{"formula": "F8MoRa2", "sg": "No. 12", "xc": "r2SCAN+U", "mean combined spin moment of each Mo atom and the polarization it induces [Bohr magnetons]": 2}
{"formula": "arsenopyrite-type RuSSb", "xc": "HSE06 + SOC", "undoped electrical conductivity over relaxation time along the best-conducting direction at 900 K [×10¹⁸ per Ω m s]": 0.0015, "σ/τ (no doping, second principal direction, T = 900 K) [×10¹⁸ per Ω m s]": 0.0012, "electrical conductivity divided by relaxation time (undoped, third-best conducting axis, 900 K) [×10¹⁸ per Ω m s]": 0.00091}
{"formula": "FeGe4Ni3 (011)", "sg": "No. 6", "xc": "PBEsol", "surface energy [J/m2]": 1.63}
{"formula": "AgBr6CeCs2", "sg": "No. 225", "xc": "r2SCAN+U", "mean Cs Bader volume [Å³]": 42.9, "mean Ag Bader volume [Å³]": 19.7, "mean Ce Bader volume [Å³]": 20.6, "mean Br Bader volume [Å³]": 41.4}
{"formula": "Fe13Mn3", "sg": "No. 38", "xc": "r2SCAN", "mean Mn Bader volume [Å³]": 11.8, "mean Fe Bader volume [Å³]": 12.1}
{"formula": "CuNiRhZn", "sg": "No. 216", "xc": "r2SCAN", "Curie point T_c [K]": 127, "mean-field transition temperature T_MF [K]": 153, "Θ_CW [K]": 153, "magnon bandwidth W [meV]": 158}
{"formula": "CoF6Pt", "sg": "No. 148", "case": "T = 600 K", "xc": "r2SCAN+U", "frequency ω at which the normalized cumulative κ_L reaches 50% [cm-1]": 56, "frequency ω at which the normalized cumulative κ_L reaches 90% [cm-1]": 166}
{"formula": "HoNbO4", "sg": "C2/c", "xc": "G₀W₀@r2SCAN", "remark": "4f levels left out", "lowest direct QP gap from one-shot GW starting from r2SCAN [eV]": 5.90, "smallest vertical gap minus band gap by single-shot GW on r2SCAN orbitals [eV]": 0.13, "measured": "band gap 4.9 eV (monoclinic fergusonite, powder, 300 K, diffuse reflectance)"}
{"formula": "As3InO9", "sg": "No. 176", "xc": "r2SCAN", "V/N [Å3/atom]": 17.3}
{"formula": "ordered Mg2NiGa0.5Al0.5", "sg": "No. 187", "xc": "r2SCAN", "Ni 3d PDOS at E_F (states/eV/Ni atom)": 0.29, "Ga 4s PDOS at E_F (states/eV/Ga atom)": 0.044, "Ga 4p PDOS at E_F (states/eV/Ga atom)": 0.57, "Al 3p PDOS at E_F (states/eV/Al atom)": 0.60}
{"formula": "alpha-Cu3O8V2", "xc": "PBEsol+DMFT", "remark": "doubtful: differences from other cells or methods may come from unequal k-meshes, smearings or other settings", "largest equal-time local magnetic moment of any d shell [Bohr magnetons]": 0.962}
{"formula": "NbMo2CN2", "sg": "Amm2", "xc": "PBEsol", "mean density of states in a window of roughly ±0.2 eV centred on E_F [states/eV per atom]": 0.327, "Hill shear modulus [GPa]": 242.6, "aggregate Young's modulus Y (VRH) [GPa]": 596.1, "direction-averaged Drude plasma frequency [eV]": 4.345, "⟨ρλ⟩ (orientational average) [10⁻¹⁶ Ω m²]": 12.84, "Poisson's ratio (Hill)": 0.229}
{"formula": "CsLaO8S2", "sg": "No. 164", "xc": "r2SCAN", "remark": "without LO-TO splitting", "ω_max(Γ) [cm-1]": 1280}
{"formula": "LaRh4Sn3Sr2", "sg": "No. 115", "xc": "r2SCAN", "Drude plasma frequency [eV]": 2.40, "√⟨v_F²⟩ [×10⁵ m/s]": 3.33, "figure of merit ρ_0λ [×10⁻¹⁶ Ω m²]": 29.6, "ω_p,min [eV]": 0.94, "largest principal value of ω_p [eV]": 2.87, "resistivity scaling figure of merit ρλ for the best axis [×10⁻¹⁶ Ω m²]": 20.9}
{"formula": "T-O4TaY", "sg": "No. 88", "case": "magnesium replacing yttrium, under the most favorable growth conditions for the defect", "xc": "r2SCAN with HSE06 band edges", "midgap formation energy [eV]": 0.64}
{"formula": "MnSn3Te4", "sg": "No. 65", "xc": "r2SCAN+rVV10", "remark": "may be too low, without LO-TO splitting", "maximum phonon wavenumber [cm-1]": 153}